DFT results

crystal, space group, system, functional, remark, result, measured
AlInP2(112) [P-4m2] [zincblende (110)]/InI(010) [Cmcm], -, -, r2SCAN+rVV10 with HSE06 band edges, -, valence-band offset (film minus the substrate) -0.46 eV; conduction-band offset (film minus the substrate) 0.31 eV, -
Ta3Ni, Pm-3n, -, GGA-PBEsol, without LO-TO splitting, highest phonon wavenumber at q = 0 (without LO–TO splitting) 273 cm^-1, -
SbI5F6, P-1, 121Sb Mössbauer spectrum, r2SCAN+rVV10, -, average isomer shift relative to InSb 9.85 mm/s, -
NaBiS2, Cm, -, r2SCANh, -, calculated bandgap energy 1.86 eV, "NaBiS2 (alloy, Fm-3m): band gap 1.4 eV (nanostructure, optical absorption)"
Ag2AlBS4, I-4, "Sr at the Ag position, site 2c at 0 0.5 0.25, in the growth that favours it most", r2SCAN with HSE06 band edges, -, E_form at the VBM (q = +1) 0.28 eV; E_form at the VBM (q = 0) 3.32 eV; E_form at the VBM (q = -1) 6.14 eV, -
CaGa2Se4 (calcium gallium selenide), P-42m, -, GW (G₀W₀@r2SCAN), -, calculated bandgap energy 2.44 eV, -
Co2RhGa3, P4/mmm, -, r²SCAN, -, d ln M/d ln V 2.48; K 192 GPa, -
C8H20ClLiO8, C2/c, -, r2SCAN+rVV10, -, average Li Bader charge 0.91 e; average H Bader charge 0.04 e; average C Bader charge 0.48 e; average O Bader charge -1.10 e; average Cl Bader charge 3.27 e, -
K3Nb(O2)4, I-42m, -, r²SCAN, -, electron Fröhlich parameter α_e 10.8; Fröhlich coupling constant α for holes 13.5; mean polar LO phonon energy 27 meV, -
PbSnTe2 (lead tin telluride), R3m, Sb at the Sn position, r2SCAN+rVV10 with HSE06 band edges, further charges may be stable, ε(+1/-1) − E_v 0.32 eV; E_c − ε(+1/-1) 0.21 eV, -
Y3MgSc3Se8 (yttrium magnesium scandium selenide), R-3m, -, r²SCAN, -, absorption cross section per unit volume of a small sphere in water from 400 to 700 nm 8.0 μm²/μm³; absorption cross section per unit volume of a small sphere in water from 700 to 1350 nm 28 μm²/μm³, -
CsLi2Au3Br6, C2/m, -, MS-B86bl, -, m_h* (harmonic average over directions) 2.615 mₑ, -